Computed values

When ScZr2In (P4/mmm) is calculated with r2SCAN, from the optical spectrum, the plasma energy of the free electrons is 2.92 eV.

When C36 MgNi2 is calculated with r2SCAN+rVV10, from the optical spectrum, the plasma energy of the free electrons is 3.48 eV.

When HoGeSi (No. 63) is calculated with r2SCAN, from the optical spectrum, the plasma energy of the free electrons is 5.42 eV.

We ran r2SCAN, from the optical spectrum on Li5Tl2 (R-3m) and found that its plasma energy of the free electrons is 5.91 eV.

We ran r2SCAN, from the optical spectrum on V2C (P42/mnm) and found that its plasma energy of the free electrons is 4.10 eV.

When Pd3Bi2S2 (No. 199) is calculated with r2SCAN, from the optical spectrum, the plasma energy of the free electrons is 3.38 eV.

When ScTi4Si2N8 (R-3m) is calculated with r2SCAN, from the optical spectrum, the plasma energy of the free electrons is 3.36 eV.

When Sc3InO2 (No. 59) is calculated with r2SCAN, from the optical spectrum, the plasma energy of the free electrons is 1.73 eV.

When MnB4 (Pnnm) is calculated with r2SCAN, from the optical spectrum, the plasma energy of the free electrons is 2.48 eV.

We ran r2SCAN, from the optical spectrum on rock-salt hafnium nitride (No. 225) and found that its plasma energy of the free electrons is 9.33 eV. As measured, HfN (Fm-3m) has a plasma energy of 7.3 eV (film, 295 K, Drude-Lorentz fit to published optical spectra).

When BaNi2Cu3 (No. 191) is calculated with r2SCAN, from the optical spectrum, the plasma energy of the free electrons is 4.08 eV.

When KPtIn6 (No. 123) is calculated with r2SCAN, from the optical spectrum, the plasma energy of the free electrons is 5.12 eV.

We ran r2SCAN, from the optical spectrum on Na2Li2NbO4 (No. 13) and found that its plasma energy of the free electrons is 2.57 eV.